DFT results

When unstrained Pb2FeTaO6 (alloy, R3m) is measured, the ordered moment is 3.08 μB (for Fe, 10 K, neutron powder diffraction). DFT-HSE06 predicts that Pb2FeTaO6 (P4/mmm) (-1.2% biaxial strain in the (110) plane) (remark: not the ground state) has a largest local magnetic moment (spin contribution) of 4.257 μB. r2SCAN+rVV10 gives AgAuSb4 (P2/m, monoclinic) an ε″ (interband, 0.5 eV) of 106, an ε″ (interband, 0.75 eV) of 56, an ε″ (interband, 1 eV) of 46, an ε″ (interband, 1.25 eV) of 56, an ε″ (interband, 1.5 eV) of 56 and an ε″ (interband, 2 eV) of 29. r2SCAN+U gives F6FeNiTl2 (I4/mmm, tetragonal) an E_f of -2.25 eV atom⁻¹. DFT-r2SCAN gives N8Nb4RaSr (P-31m, trigonal) a net spin moment of 0.00 μB per atom. PET-OMAD-S (machine-learned potential) gives MgBeHg2S4 (I-42m) an E_f of -0.70 eV atom⁻¹. DFT-r2SCAN predicts that Ba3GdRe2O9 (P63/mmc) (at 300 K) has a cutoff frequency for 50% of the phonon heat transport in 100 nm grains of 56 cm⁻¹ and a cutoff frequency for 90% of the phonon heat transport in 100 nm grains of 258 cm⁻¹. DFT-r2SCAN predicts that In5MgRh (P4/mmm, tetragonal) has an elastic tensor component C11 of 101 GPa, an elastic tensor component C12 of 45.5 GPa, an elastic tensor component C13 of 51.3 GPa, an elastic tensor component C33 of 77.9 GPa, an elastic tensor component C44 of 2.8 GPa and an elastic tensor component C66 of 12.0 GPa. DFT-r2SCAN gives AgIn2 (Cmmm, orthorhombic) a CIELAB lightness of 93, a colour parameter a* of 0.00, a CIELAB yellow-blue coordinate b* of 0.00 and a chroma in the CIE L*a*b* colour space of 1. r2SCAN shifted to the HSE06 gap predicts that hexagonal gadolinium trihydride (P-3c1, trigonal) has a computed optical absorption onset relative to Eg of 1.64 eV, an energy at which direct absorption first reaches 10 per micrometre of 2.66 eV, a linear absorption coefficient (direct transitions, 589 nm) of 0.60 per μm and a limiting efficiency of a 0.5-micrometre-thick solar cell based on the direct absorption spectrum of 3.4 %. r2SCAN+rVV10 predicts that BrInLa (R-3m, rhombohedral) has a nearest-neighbour spacing d(In–In) of 2.81 angstrom and a minimum La–Br interatomic distance of 3.12 angstrom. DFT-r2SCAN gives hcp europium (P6_3/mmc, hexagonal) a density of states at the Fermi energy of 1.59 per eV per atom. r2SCAN + spin-orbit coupling gives holes in the valence band of AsBi2S2 (C2/m, monoclinic) (remark: The undoped crystal's own electrons and holes change the coefficient by 10 μV/K or more up to 10¹⁹ per cm³ at 300 K, up to 10¹⁹ at 600 K and up to 10²⁰ at 900 K, and the second set's often at heavier doping and lower temperature too. Those values, of which some even have their sign reversed, hang on the gap, and on giving electrons and holes the same relaxation time. r2SCAN usually makes a gap too narrow. HSE06 gives these bands a gap of 0.12 eV) a 300 K Seebeck coefficient when doped to 1e+18 carriers per cubic centimeter of 15 uV/K, a 300 K Seebeck coefficient when doped to 1e+19 carriers per cubic centimeter of 146 uV/K and a 300 K Seebeck coefficient when doped to 1e+20 carriers per cubic centimeter of 50 uV/K.